r2SCAN shifted to the HSE06 gap gives tetragonal BaHf2O7Sr2 in I4/mmm, tetragonal a n⊥c (λ = 589 nm) of 1.96 and a refractive index along the c axis at 589 nm of 1.99.
r²SCAN gives Mg2NiPdGe2 in Ibam a bandwidth of hyperbolic dispersion of 0.00 eV and a mean imaginary dielectric constant ε₂ due to interband transitions at wavelengths of 800 to 2500 nm of 27.
r²SCAN predicts that a Pd3Pb/Si(001) Schottky junction has an interfacial energy per unit area (γ_int) of -0.64 J m-2.
r2SCAN+U shifted to the HSE06 gap gives tetragonal AlCoGaO4 in P4122, tetragonal an absorption threshold for vertical transitions at α = 1 μm⁻¹ of 4.81 eV, a computed absorption threshold measured from the band-gap energy of 0.64 eV, an absorption threshold for vertical transitions at α = 10 μm⁻¹ of 5.05 eV, an α_direct at λ = 589 nm of 0.00 per μm and a theoretical maximum power conversion efficiency of a 0.5 μm thick solar cell from direct absorption of 0.0 %.
r2SCAN on a learned potential's paths gives vacancy-mediated Ag self-diffusion in tetragonal AgAlMg2S4 in I-42m, tetragonal (ion charge: 1, path: the easiest) a migration energy of 1.35 eV.
r²SCAN gives cubic Ag4O4STe in P213, cubic a hull distance of 0.0 meV atom⁻¹, an energy of cohesion of 3.56 eV atom⁻¹, a crystal density of 6.51 g cm⁻³ and a spin-orbit-corrected formation energy per atom of -0.750 eV atom⁻¹.
PBEsol predicts that cubic CrInNi2 in Pm-3m, cubic has a formation enthalpy of 0.04 eV atom⁻¹.
r²SCAN gives Hf2NbSi2 in P4/mbm a shear elastic modulus of 118 GPa, a Young modulus of 286 GPa, a Poisson's ratio of 0.22, a crystal density of 9.75 g cm⁻³, a bulk modulus −V(∂P/∂V) of 167 GPa and a Ranganathan–Ostoja-Starzewski anisotropy index of 0.17.
r²SCAN gives AgMg2F5 in Cmcm a phonon free energy at 50 K of 51 meV atom⁻¹, a phonon free energy at 100 K of 49 meV atom⁻¹, a phonon free energy at 200 K of 37 meV atom⁻¹, a phonon free energy at 298 K of 16 meV atom⁻¹, a phonon free energy at 600 K of -87 meV atom⁻¹ and a phonon free energy at 1000 K of -281 meV atom⁻¹.
r²SCAN gives GaAl7O12 in R-3 a formation enthalpy of -3.15 eV atom⁻¹.
r2SCAN+rVV10 predicts that monoclinic Cl8Pa2S in C2/m, monoclinic has a hole effective mass along the a axis of 1.6 m_e and an effective mass of holes in the b direction of 3.0 m_e.
r²SCAN gives tetragonal potassium perruthenate in I41/a, tetragonal a shear elastic modulus of 12.1 GPa, a Young modulus of 31.4 GPa, a Poisson's ratio of 0.30, a crystal density of 3.37 g cm⁻³, a bulk modulus −V(∂P/∂V) of 25.6 GPa and a Ranganathan–Ostoja-Starzewski anisotropy index of 0.94. As measured, it has a density of 3.32 g/cm³.
r²SCAN gives a neutral vacancy on the Sb sublattice (VSb) (4-fold site) in tetragonal AgBaCuSb2 in P4/nmm, tetragonal (30-atom cell, μi = μi(pure element)) a formation enthalpy of 0.83 eV.
r²SCAN gives hexagonal Ag6La2Pd3 in P-62m, hexagonal an absolute value of eQV_zz/h at the palladium nucleus of 191 MHz and a highest zero-field quadrupole resonance frequency of the Pd nuclei of 55.9 MHz.
r²SCAN gives NASICON-type magnesium titanium phosphate an optical dielectric constant of 3.56, an ionic dielectric constant of 8.74, a refractive index of 1.89, a linear birefringence of 0.061, a normal-incidence reflectivity from ε∞ of 0.094 and an electronic polarizability αe of 48.0 Å³ per formula unit.
r2SCAN+rVV10 predicts that orthorhombic Bi2Cs2Pd(110) in Cmcm, orthorhombic (top layer Cs, then Bi and Cs, from the bulk band edges) has an E_vac − E_VBM of 2.60 eV.
AM05 gives cubic Co4MoPt in F-43m, cubic (remark: doubtful) a magnetization M of 0.72 μB per atom.
r2SCAN+rVV10 gives hexagonal Mo2S3Se in P-6m2, hexagonal (temp. 300 K) a median phonon MFP for thermal transport of 150 nm, a median group velocity of heat-carrying phonons of 3.6 km s⁻¹ and a κ-weighted median phonon relaxation time of 35 ps.
r²SCAN gives trigonal zinc sulphide in P3m1, trigonal a DOS effective mass md* of the conduction band of 0.20 m_e, a NC (300 K) of 2.3e+18 per cm³, a gap to the next-higher conduction band of 0.01 eV, a hole mass of 1.4 m_e, a density of states effective mass of holes of 1.9 m_e and an effective density of states in the valence band at 300 K of 6.5e+19 per cm³. Experimentally, ZnS (phase not stated) has a hole mass of 0.58 m_e.
HSE06+SOC predicts that trigonal scandium(III) telluride in P-31c, trigonal has a relaxation-time-normalized electrical conductivity of the undoped crystal parallel to the a axis at 300 K of 0.00010 ×10¹⁸ per Ω m s, a relaxation-time-normalized electrical conductivity of the undoped crystal parallel to the a axis at 600 K of 0.056 ×10¹⁸ per Ω m s, a relaxation-time-normalized electrical conductivity of the undoped crystal parallel to the a axis at 900 K of 0.54 ×10¹⁸ per Ω m s, a σc/τ (undoped, 600 K) of 0.038 ×10¹⁸ per Ω m s and a σc/τ (undoped, 900 K) of 0.39 ×10¹⁸ per Ω m s.
HSE06, corrected for spin-orbit coupling predicts that demicheleite-(I) (bismuth sulfoiodide) (remark: it relaxed far from the starting structure) has a formation enthalpy of -0.33 eV atom⁻¹. Measurements on it find a formation enthalpy of -121.7 kJ/mol (powder, 298 K, EMF of concentration cells).
r2SCAN and r2SCAN+rVV10 predicts that MgCd4Te5 in R3m has a highest infrared-active longitudinal optical mode frequency of 277 cm^-1.
r2SCAN with HSE06 band edges predicts that Si on N's site in Sr2(CN2)Cl2 in C2/m (in the growth that favours it most) (remark: further charges may be stable) has an energy of defect formation with the Fermi level at the gap centre of 4.61 eV.
r²SCAN predicts that rhombohedral CdF6Sn in R-3, rhombohedral has an rms displacement of Cd along c at 298 K of 0.111 Å, an rms thermal displacement of Cd atoms normal to the c axis at 298 K of 0.129 Å, an rms displacement of Sn along c at 298 K of 0.100 Å, an rms thermal displacement of Sn atoms normal to the c axis at 298 K of 0.116 Å, an rms displacement of F along c at 298 K of 0.152 Å and an rms thermal displacement of F atoms normal to the c axis at 298 K of 0.152 Å.
r2SCAN+rVV10 predicts that La4Zn2O in I4/mmm has a crystal density of 6.27 g cm⁻³, an energy above the lowest-energy combination of other phases of 43 meV atom⁻¹, an energy of cohesion of 4.35 eV atom⁻¹ and a DOS at EF of 0.42 per eV per atom.
r²SCAN gives cubic FeGeNiRu in F-43m, cubic a saturation magnetic polarisation Js of 0.93 T and a spin polarization of the density of states at the Fermi level of -57 %.
HSE06 gives monoclinic CuS3ScTl in P21/m, monoclinic a computed band gap Eg of 0.00 eV.
r2SCAN+D4 gives 1T-HfSe2 in P-3m1 a bulk modulus of 31 GPa.
r2SCAN+rVV10 predicts that tetragonal AgAlMg2Te4 in I-42m, tetragonal has a Pugh's ratio B/G of 2.99, a speed of sound (longitudinal) of 3.72 km s⁻¹, a transverse sound velocity of 1.79 km s⁻¹, a vm of 2.01 km s⁻¹, a Debye temperature of 189 K and a minimum lattice thermal conductivity of 0.40 W/(m K).
r²SCAN predicts that monoclinic IrRu5V2 in Cm, monoclinic has a resistivity–mean free path product along the worst axis of 9.28 ×10⁻¹⁶ Ω m².
r2SCAN+rVV10 gives monoclinic AgMnSnTe3 in P21/m, monoclinic a mean Ag Bader volume of 20.9 Å³, a mean Mn Bader volume of 14.2 Å³, a mean Sn Bader volume of 25.1 Å³ and a mean Te Bader volume of 34.9 Å³.
HSE06 predicts that trigonal AgF6FrGe in P312, trigonal has a computed smallest direct gap of 4.97 eV, a computed band gap in the presence of spin-orbit coupling of 4.84 eV and a computed direct gap Eg,dir with spin-orbit coupling included of 4.84 eV.